Calculated properties

At the isotropic Eliashberg theory in r2SCAN level, ScTi₄N₅ in I4/mmm, no. 139 (spin-orbit: if heavy) shows a superconducting temperature by isotropic Eliashberg theory of 11.7 K. At the isotropic Eliashberg theory in r2SCAN level, Nb shows a superconducting temperature by isotropic Eliashberg theory of 16.5 K. Experimentally, it has a superconducting temperature of 9.25 K (bulk). At the isotropic Eliashberg theory in r2SCAN level, NbGe₂ in Pnma, no. 62 shows a superconducting temperature by isotropic Eliashberg theory of 3.5 K. When NbGe2 (P6222) is measured, the superconducting temperature is 2 K (roughly, by heat capacity, on a single crystal).